compound; symmetry; method; atomic volume [Å³/atom]; expt.
UNBr; R-3m; r2SCAN+rVV10; 21; UNBr (P4/nmm): volume = 20.61 Å³/atom (diffraction)
trigonal FeBi2Ra3O9; P-3m1, no. 164; r2SCAN+U; 15; -